DFT results

With r2SCAN+rVV10, we obtain for DyB2O4I in P-1, #2 an average volume per atom of 15.9 Å³/atom.

Experimentally, KLaS2 (R-3m) has a volume of 28.79 Å³/atom (300 K, diffraction). Calculations on KLaS2 in R-3m, #166 with LDA yield an average volume per atom of 27.1 Å³/atom.

In experiments on ZrB2 (P6/mmm), the volume is 10.18 Å³/atom (diffraction). With PBEsol, we obtain for AlB2-type ZrB2 in P6/mmm, #191 an average volume per atom of 10.1 Å³/atom.

With PBE, we obtain for Rb4TiSe4 in P-421c, #114 (NSP calculation) an average volume per atom of 38.7 Å³/atom.

In experiments on SrZrO3 (Pnma), the volume is 13.79 Å³/atom (diffraction). Calculations on SrZrO3 in P4mm, #99 with PBE yield an average volume per atom of 14.5 Å³/atom.

In the lab, BaCl2 (Fm-3m) shows a volume of 32.95 Å³/atom (diffraction). Calculations on fluorite-type BaCl2 with SCAN yield an average volume per atom of 32.6 Å³/atom.

Calculations on AlSeBr in Pca21, #29 with r2SCAN+rVV10 yield an average volume per atom of 27.9 Å³/atom.

With PBE, we obtain for KPt3AlSi in P-6m2, #187 an average volume per atom of 18.3 Å³/atom.

Calculations on CuIr in P-3m1, #164 with PBEsol yield an average volume per atom of 13.0 Å³/atom.

Measurements on Re (P63/mmc) at ambient pressure find a volume of 14.71 Å³/atom (diffraction). Calculations on hexagonal close-packed Re (P = 5 GPa) with PET-MAD-S 1.6 (machine-learned potential) yield an average volume per atom of 14.4 Å³/atom.

With r2SCAN, we obtain for Li2MgPb3 in P-3m1, #164 an average volume per atom of 23.7 Å³/atom.

With r2SCAN, we obtain for YScS3 in Pnma, #62 an average volume per atom of 21.3 Å³/atom.

Experiment gives BaCoO2 (P3121) a volume of 16.62 Å³/atom (diffraction). With r2SCAN+U, we obtain for BaCoO2 in P3121 an average volume per atom of 16.8 Å³/atom.

Calculations on CuHfNS in P4/nmm with r2SCAN yield an average volume per atom of 14.3 Å³/atom.

With r2SCAN+rVV10, we obtain for ordered InI0.5Br0.5 in P4/mmm, #123 an average volume per atom of 33.0 Å³/atom.

Calculations on Pb2(C2O4)Cl2 in C2/m, #12 with r2SCAN yield an average volume per atom of 16.5 Å³/atom.